Simulation summary

TbNdO3 in P3m1, #156 / r²SCAN / mean linear thermal expansion at 300 K in the full quasi-harmonic approximation by r2SCAN 11.6 10⁻⁶/K / share of the positive part of the expansion at 300 K that modes with a negative Grüneisen parameter cancel, by r2SCAN 0.0 %
rhombohedral chromic chloride, nanosheet, 1L / rev-vdW-DF2 / cleavage energy 0.22 J/m²
LiFeO2 in I-42d, element: Fe / PBEsol+U+V / mean U by linear response 5.99 eV / mean V to the ligands by linear response 1.29 eV / d share of the valence-band top by PBEsol+U+V 15 %
NaScF4 in P3 / r²SCAN / volume 10.5 Å³ per atom; vs measured: NaScF4 (P31): volume = 12.50 Å³/atom (293 K, diffraction)
Zr3N3I2Cl2 in P1, #1 / r2SCAN+rVV10 / density 4.64 g/cm³ / cohesive energy 5.57 eV/atom
SrTl4 in I4/m, wavelength: 800, thickness: 10 / PBEsol, from the optical spectrum / plasma energy of the free electrons 5.32 eV
IrNi3Eu2 in P63/mmc, #194 / the learned potential PET-OMATPES, at its own relaxed structure and not DFT's / volume, as a learned potential alone relaxes it 16.44 Å³ per atom / formation energy, as a learned potential alone relaxes it -0.285 eV per atom / energy above rivals, as a learned potential alone relaxes it 5 meV per atom
GeOS in R-3, #148 / r²SCAN / density 3.27 g/cm³ / energy above competing phases 72 meV/atom / cohesive energy 4.26 eV/atom
AlZn in R-3m, #166 / PET-MAD-S 1.6 (machine-learned potential) / volume 15.2 Å³ per atom
Sr3Sm2Si3O12 in Ia-3d / r²SCAN / density 5.10 g/cm³ / energy above competing phases 62 meV/atom
BiCdTbTe in P3m1, #156 / HSE06 (remark: 4f levels left out) / calculated least direct gap 1.15 eV
Cu2SrGeAs in I4mm, #107 / PBEsol / logarithmic mean energy of the phonons that couple 11.4 meV / product of λ and the phonons' mean square energy 68 meV²